Calculated properties

According to r2SCAN+U shifted to the HSE06 gap, BaCuCoF6 (C2) has a lowest photon energy with direct absorption coefficient α_dir ≥ 1 μm⁻¹ of 3.56 eV, a calculated absorption onset energy minus bandgap of 0.00 eV, a direct optical absorption coefficient α at λ = 589 nm of 0.00 per μm and an ideal solar cell efficiency for a 0.5 μm thick absorber with direct absorption only of 0.8 %. According to DFT-r2SCAN, the (110) facet of CdZn4O5 (#33) has a surface energy σ of 1.07 J/m^2. According to DFT-HSE06, silver aluminium diselenide (#84) has a calculated electronic band gap of 3.26 eV. Measurements on AgAlSe2 (I-42d) find a band gap of 2.55 eV. At the r2SCAN+rVV10 with HSE06 band edges level, substitutional Si on the As site in Ba2Sr3As4 (#14) (4e site, x = 0.0, y = 0.11, z = 0.61, in the growth limit that most favours the defect) shows a formation energy with the Fermi level at midgap of 0.48 eV. At the LAK level, cubic Laves phase LaPt2 shows a lattice parameter along the a axis of 7.948 Å. As measured, it has a = 7.781 Å (diffraction). According to r2SCAN+D3(BJ), Zr3S3Se2Te (#156) ((0001)-plane biaxial strain: -2.4%, cell clamped out of plane) (remark: without LO-TO splitting) has an ω_max(Γ) of 351 cm^-1. According to DFT-PBEsol, Na2LiTlI4 (Cmmm) (+1% biaxial strain in the (010) plane, other dimensions held) has an E(ε) − E(0) of 0.834 meV atom⁻¹ and an average of the two in-plane principal stresses (tension taken as positive) of 0.433 GPa. At the r2SCAN+rVV10 level, PbIBr (P3m1) shows an energy above the convex hull of 23 meV atom⁻¹, an atomisation energy per atom of 2.88 eV/atom, a D_calc of 5.94 g/cm3 and a DFT+SOC formation energy of -0.781 eV/atom. At the r2SCAN + spin-orbit coupling level, free carriers (electrons) in AgAlGeTe4 (#82) (remark: The undoped crystal's own electrons and holes change the coefficient by 10 μV/K or more up to 10¹⁸ per cm³ at 600 K and up to 10¹⁹ at 900 K, and the second set's often at heavier doping and lower temperature too. Those values hang on the gap, and on giving electrons and holes the same relaxation time. r2SCAN usually makes a gap too narrow. HSE06 gives these bands a gap of 0.88 eV) shows a Seebeck coefficient at 300 K and a carrier concentration of 1e+18 cm⁻³ of -380 μV/K, a Seebeck coefficient at 300 K and a carrier concentration of 1e+19 cm⁻³ of -192 μV/K, a Seebeck coefficient at 300 K and a carrier concentration of 1e+20 cm⁻³ of -60 μV/K and a Seebeck coefficient at 300 K and a carrier concentration of 1e+21 cm⁻³ of -36 μV/K. At the DFT-HSE06 level, a N monovacancy adjacent to substitutional Cd on the Ga site in wurtzite gallium mononitride shows a metastable (2+/+) double donor level above the valence band of 0.66 eV, a metastable (2+/+) double donor level below the conduction band of 2.53 eV, a metastable (+/0) donor level above the valence band of 0.58 eV and a metastable (+/0) donor level below the conduction band of 2.61 eV. According to DFT-r2SCAN, Sc2Pt3AuSi4 (#115) has an ε_2^inter(3 eV) of 14 and an ε_2^inter(5 eV) of 6.9. According to r2SCAN+rVV10, Y4BBr6 (#55) has a V/N of 31.1 Å³ per atom. In the lab, Y4BBr6 (C2/c) shows a volume of 27.70 Å³/atom (diffraction). At the DFT-r2SCAN level, TlBiCr2O8 (#147) shows a d_NN(Cr–O) of 1.60 Å, a d_NN(Bi–O) of 2.31 Å and a d_NN(Tl–O) of 3.09 Å. According to r2SCAN+rVV10, tungsten sulfide selenide (#187) (at T = 300 K) has a frequency at which the normalised accumulated lattice thermal conductivity reaches 50% of 92 cm^-1 and a frequency at which the normalised accumulated lattice thermal conductivity reaches 90% of 133 cm^-1. According to r2SCAN+rVV10, the (11-1) facet of Ag2HgSnTe3S (#8) (outermost layer Ag, subsurface Te, from the bulk band edges) has a conduction band minimum below the vacuum level of 5.05 eV. According to DFT-r2SCAN, MgHf2ZrIr4 (#166) has an electronic density of states N(E_F) with SO coupling of 0.66 per eV per atom and an E_coh with spin-orbit coupling of 6.49 eV/atom. According to r2SCAN shifted to the HSE06 gap, Cm2ReO5 (I4/m) has a calculated absorption onset energy minus bandgap of 0.07 eV, a lowest photon energy with direct absorption coefficient α_dir ≥ 10 μm⁻¹ of 3.07 eV, a direct optical absorption coefficient α at λ = 589 nm of 0.16 per μm and an ideal solar cell efficiency for a 0.5 μm thick absorber with direct absorption only of 18.6 %. At the r2SCAN + spin-orbit coupling level, electrons in KH4C2PO6 (P21) (remark: The electrons are so heavy that they may hop rather than move in bands, which the calculation assumes) shows a maximum S²σ/τ at 300 K of 6.0 ×10¹⁰ W/(m K² s), a maximum S²σ/τ at 600 K of 4.4 ×10¹⁰ W/(m K² s) and a maximum S²σ/τ at 900 K of 3.3 ×10¹⁰ W/(m K² s). At the r2SCAN+rVV10 level, BiAuSnTe3 (P21/m) shows a m_h* (∥ b) of 0.10 m0, a hole effective mass along a direction 9° from [101] of 0.81 m0 and a hole effective mass along [10−1] of 2.8 m0. According to DFT-r2SCAN, NaSr2 (#129) has a V/N of 50.2 Å³ per atom. At the DFT-r2SCAN level, LaNi4Ga6 (#187) shows a bulk modulus B of 125 GPa. At the DD-RSH-CAM level, substitutional Ti on the Al site in BeAl2SiN4 (#121) (remark: further charges may be stable) shows a (+/0) donor level above the valence band of 3.89 eV. According to DFT-r2SCAN, Ag2BiScSe4 (#10) has a calculated minimum direct band gap of 1.36 eV and a calculated band gap including spin-orbit coupling of 0.47 eV. According to DFT-r2SCAN, MnPt14Ga (#38) has a d_NN(Pt–Ga) of 2.66 Å, a d_NN(Mn–Pt) of 2.67 Å and a nearest-neighbour Pt–Pt distance of 2.72 Å.